First-principles data

- orthorhombic barium plutonium oxide BaPuO4 (space group No. 57): r²SCAN hole mass (along c) 5.7 m_e, hole mass (along b) 11 m_e
- monoclinic Gd4TiO4Te4 (space group No. 12): r²SCAN calculated band gap 0.00 eV
- rhombohedral intermetallic NiLi6 (space group No. 166): r²SCAN density of states within about 0.2 eV of the Fermi level 0.412 states/eV per atom
- orthorhombic intermetallic Zr3PtAl3 (space group No. 63): r²SCAN calculated band gap with spin-orbit coupling 0.00 eV
- tetragonal Y2Hf2O5Se2 (space group No. 139): r2SCAN shifted to the HSE06 gap refractive index at long wavelengths 2.28, electronic permittivity 5.20, refractive index at 589 nm 2.38, birefringence at long wavelengths 0.005, birefringence at 589 nm 0.015, Abbe number 18
- hexagonal BaGeSi3O9 (space group No. 188), La_Ba center: r2SCAN with HSE06 band edges (remark: further charges may be stable) transition level above valence band (+1/-1) 4.94 eV, transition level below conduction band (+1/-1) 1.06 eV
- orthorhombic PbCu3TeO7 (space group No. 62): r²SCAN energy above hull 16 meV/atom, cohesive energy 4.02 eV/atom, density 7.19 g/cm³, formation energy with spin-orbit coupling -0.934 eV/atom
- monoclinic intermetallic Ti8NiSn2 (space group No. 8): r²SCAN magnetisation 0.023 T, spin polarisation at Fermi level -35 %
- monoclinic C6H4Br2ClN (space group No. 14): r2SCAN+rVV10 hole mass (along b) 2.6 m_e, hole mass (along c) 2.8 m_e
- monoclinic CsRbLa2Si2O8 (space group No. 4), temperature: 300: Boltzmann equation in PET-MAD, on a structure that the potential relaxed and DFT didn't mean lattice thermal conductivity at 300 K by the Boltzmann equation in a learned potential 1.22 W/(m K), lattice thermal conductivity in its best direction at 300 K by the Boltzmann equation in a learned potential 1.36 W/(m K), ratio of the best direction's lattice thermal conductivity to the worst's at 300 K by the Boltzmann equation in a learned potential 1.31, mean lattice thermal conductivity with one isotope of each element at 300 K by the Boltzmann equation in a learned potential 1.22 W/(m K), mean width of the phonons, as a share of their frequency, at 300 K by the Boltzmann equation in a learned potential 2.90 %, share of the heat-carrying phonons' scattering that is by four-phonon collisions at 300 K by the Boltzmann equation in a learned potential 5.0 %
- orthorhombic intermetallic LaPtAg (space group No. 62): r²SCAN unscreened plasma energy of free electrons 3.29 eV, least unscreened plasma energy over polarisations 2.84 eV, lowest plasmon 11.33 eV, plasmonic quality −ε1/ε2 at 633 nm 0.07, sunlight absorbed by an opaque piece 46 %, daylight through a 10 nm film 38 %
- CsRbNaCl3 (space group P21/m): r2SCAN+rVV10 energy above hull 36 meV/atom, cohesive energy 3.33 eV/atom, density 2.96 g/cm³
- tetragonal SrZrO3 (space group No. 140): LDA (remark: doubtful: it includes the strain energy of another functional's geometry) energy of formation -3.70 eV per atom [lab value: SrZrO3 (Pnma): formation enthalpy -1767.3 kJ/mol (298 K)]
- monoclinic bismuth titanium oxide Bi2Ti2O7 (space group No. 12), Pb_Bi center, defect formation energy minimized over growth conditions: r2SCAN with HSE06 band edges formation energy with Fermi level in mid gap 0.05 eV
- orthorhombic intermetallic Y2NiIrAl4 (space group No. 38): r²SCAN (remark: metallic, and in good metals electrons carry most of the heat) bulk over shear modulus 1.78, longitudinal sound speed 5.40 km/s, transverse sound speed 3.06 km/s, mean sound speed 3.41 km/s, Debye temperature 384 K, minimum lattice thermal conductivity 0.92 W/(m K)
- cubic Mn3B7O13I boracite: r2SCAN+U highest phonon frequency 1256 cm-1, mean phonon frequency 592 cm-1, Debye temperature of the mean phonon frequency 1136 K, widest phonon gap 6 cm-1, zero point energy 110.2 meV/atom, isochoric specific heat at 298 K 0.580 J/(g K)
- orthorhombic C3H10CdCl3N (space group No. 62): r2SCAN+rVV10 energy of formation -0.51 eV per atom
- h-MgO (space group P63/mmc), at 4 GPa: PET-OMat-S (machine-learned potential) volume 11.1 Å³ per atom [lab value: MgO (Fm-3m) at ambient pressure: volume 9.35 Å³/atom (300 K, diffraction)]
- triclinic Sb(N3)3 (space group No. 2): r2SCAN+rVV10 mean Bader charge (Sb) 1.87 e, mean Bader charge (N) -0.21 e
- Ge4Te3Se (space group P2/c): r2SCAN+rVV10 volume 25.9 Å³ per atom
- Mg16Al13 (space group Cm): r²SCAN elastic constant (C44) 37.6 GPa, elastic constant (C55) 22.0 GPa, elastic constant (C66) 21.4 GPa, elastic constant (C15) -1.3 GPa, elastic constant (C25) 0.2 GPa, elastic constant (C35) -2.9 GPa
- monoclinic iron cobalt nickel boride FeCoNiB3 (space group No. 8), Cu_Ni center (site 2 of 2), sublattice concentration 1/6: GGA-PBEsol substitution energy 1.32 eV
- monoclinic tin vanadium oxide SnVO2 (space group No. 12): r2SCAN+U plasma frequency 6.25 eV, rms Fermi velocity 14.0 ×10⁵ m/s, resistivity times mean free path 17.8 ×10⁻¹⁶ Ω m², highest plasma frequency 7.66 eV, resistivity times mean free path along best axis 11.9 ×10⁻¹⁶ Ω m²
- chalcopyrite-ordered GaSb0.5As0.5, V_As center: r2SCAN+rVV10 with HSE06 band edges zero phonon line (electron capture at charge +1) 0.58 eV, relaxation energy (electron capture at charge +1) 0.50 eV, mean phonon energy (electron capture at charge +1) 10 meV, lower bound on the Huang Rhys factor (electron capture at charge +1) 48.5, classical barrier to nonradiative capture (electron capture at charge +1) 0.00 eV
- orthorhombic lanthanum hafnium oxide La2HfO5 (space group No. 62): r²SCAN bulk modulus 147 GPa
- In2TeSe2 (space group R-3m): r2SCAN+rVV10 net moment 0.00 μB per atom
- La2MnAu3Ge4 (space group P-4m2): r²SCAN net moment 0.42 μB per atom
- triclinic BaCo(CO3)2 (space group No. 2): r2SCAN+U shifted to the HSE06 gap refractive index at long wavelengths 1.71, electronic permittivity 2.91, refractive index at 589 nm 1.73, birefringence at long wavelengths 0.182, birefringence at 589 nm 0.194, Abbe number 53
- amorphous Ga–Ge–Sb–Se (6 at.% Ga, 25 at.% Ge, 14 at.% Sb and 55 at.% Se): r2SCAN+rVV10 (remark: a learned potential made the glass; this method failed its lab check; its conductivities tend to be low) Allen-Feldman thermal conductivity (600 K) 0.179 W/(m K)
- hexagonal intermetallic LiCaPb (space group No. 187): PBEsol+SOC resistivity rise at 300 K 0.36 % per K, resistivity at 77 K 15 μΩ cm, resistivity of 8nm wire along best of three axes at 300 K 110 μΩ cm, current weighted mean free path at 300 K 5.6 nm, Drude lifetime at 300 K 14 fs, electronic thermal conductivity by Wiedemann Franz at 300 K 9.6 W/(m K)
- tetragonal iron nickel platinum nitride FeNi2PtN (space group No. 123): r²SCAN calculated band gap 0.00 eV
- orthorhombic intermetallic Mg5Pt6Ga (space group No. 71): r²SCAN permittivity at 633 nm (ε1) -7.3, permittivity at 633 nm (ε2) 17